| Crystal | Space group | System | Functional | Result | experiment |
|---|---|---|---|---|---|
| erbium rhodium silicide (Er2RhSi3) | P6_3/mmc | - | r2SCAN | elastic stiffness C11 280 GPa; elastic stiffness C12 95.5 GPa; elastic stiffness C13 50.7 GPa; elastic stiffness C33 160 GPa; elastic stiffness C44 67.9 GPa | - |
| cubic KZnF3(100) covered by monoclinic Li3TaO4(001) | - | - | r²SCAN+rVV10 with HSE06 band edges | valence-band offset (film minus the substrate) 0.817 eV; conduction-band offset (film minus the substrate) 0.596 eV | - |
| SnTe | R3m | - | the study of doping limits (r²SCAN, against HSE06's band edges) | n-type doping limit below the conduction band minimum 0.388 eV; lowest Fermi level attainable by p-type doping, referenced to the VBM -0.71 eV | - |
| TiMnIrSi | F-43m | - | r2SCAN | elastic stiffness C11 456 GPa; elastic stiffness C12 159 GPa; elastic stiffness C44 131 GPa | - |
| lead oxide (Pb3O4) | Pbam | - | r²SCAN+rVV10 | net magnetic moment μ 0.0 μ_B/atom | - |
| corundum-type Ga2O3 | - | biaxially strained by -1.2% in the (10-10) plane | HISS | computed minimum vertical band gap 6.190 eV | unstrained Ga2O3 (α (corundum), R-3c): smallest direct gap 5.3 eV |
| Ba2Mg2P2O | I4/mmm | - | PBEsol | single-crystal elastic constant C33 64.77 GPa; single-crystal elastic constant C44 21.78 GPa; ν_VRH 0.206; polycrystalline longitudinal elastic wave velocity vl 4.562 km/s; transverse wave speed cT in a polycrystalline solid 2.776 km/s; θD from elastic constants 326.7 K | - |
| strontium iron gallium phosphide (SrFeGaP) | P4/nmm | - | r²SCAN+SOC | magnetic anisotropy energy density 0.27 MJ/m³; magnetocrystalline anisotropy (MCA) 0.14 meV per magnetic atom | - |
| In4Al2N5As | Cm | neutral N vacancy (next to 1 Al), 36-atom cell, from the pure elements | PBEsol | formation energy 2.2 eV | - |
| Pm-3m SmRh(110) on Pnma SrZrO3(001) | - | - | r²SCAN+rVV10 | closest atomic contact across the interface 2.20 Å; interface dipole 0.139 eV | - |
| Sc3AuAl3Sn2 intermetallic | P-62m | - | r2SCAN | average volume per atom 20 Å3/atom | - |
| SrAsF5 | Pbcm | - | r2SCAN | electron effective mass along [010] 1.1 m₀; c-axis electron effective mass 1.2 m₀; effective electron mass in the a direction 1.3 m₀ | - |
| AgCuMnSiTe4 | I-4 | - | r2SCAN | ρ 5.495 g/cc; average distance from each atom to its closest neighbor 2.606 Å; unit cell dimension a 6.184 Å; lattice constant c 12.09 Å; average distance from the Mn site to its 4 nearest neighbors 2.767 Å | - |
| C17H19ClN2O | P-1 | - | HSE06 | computed band gap Eg 2.5 eV | - |
| vanadium molybdenum fluoride (VMoF6) | R-3 | - | r²SCAN+U | dE_g/dP 13.8 meV/GPa; computed change in band gap per unit volumetric strain -0.38 eV; computed slope of the minimum direct gap vs. ln(V/V0) 0.04 eV; d(log moment)/d(log volume) 0.01; bulk modulus 27.4 GPa | - |
| L21 Ni2TiGa | - | - | HSEsol | average volume per atom 12 Å3/atom | volume 12.71 Å³/atom (diffraction) |